Calculated properties

We ran HSE06 hybrid DFT on cubic CeTe [Fm-3m] and found that its calculated energy gap is 0.00 eV.

When rhombohedral Na2ScReO6 [R-3] is calculated with HSE06 hybrid DFT, the calculated energy gap is 2.91 eV.

When a random substitutional alloy of CaxLa1−xVO3 (x = 0.25) [Pnma] is calculated with HSE06 hybrid DFT, the calculated energy gap is 1.51 eV.

When monoclinic Rb3Sm2AcTe6 [C2/m] is calculated with HSE06 hybrid DFT (remark: 4f levels left out), the calculated energy gap is 2.13 eV.

We ran HSE06 hybrid DFT on monoclinic AuAsTe4 [C2/m] (+1.5% [100] uniaxial strain) and found that its calculated energy gap is 0.00 eV.

When rhombohedral InTlF6 [R-3] is calculated with N12-SX, the calculated energy gap is 4.44 eV.

When orthorhombic Rh2Al [Pnma] is calculated with HSE06 hybrid DFT, the calculated energy gap is 0.00 eV.

We ran HISS on AlInSi2S6 [Cm] (-1.2% uniaxial strain along [100]) and found that its calculated energy gap is 2.28 eV.

When tetragonal Ca2SrFeO6 [I4/m] is calculated with HSE06 hybrid DFT (remark: doubtful: the run may have ended in a false, metastable or unconverged electronic or spin state), the calculated energy gap is 0.00 eV.

When monoclinic Ba2Cu2ThS5 [C2/m] is calculated with HSE06 hybrid DFT, the calculated energy gap is 1.74 eV. When it is measured, the band gap is 1.86 eV (single crystal, single-crystal optical measurement).

When monoclinic Al4Se3O2 [C2/m] is calculated with HSE06 hybrid DFT, the calculated energy gap is 0.00 eV.

We ran HSE06 hybrid DFT on C8H10Cl2N6Zn [C2/c] and found that its calculated energy gap is 3.93 eV.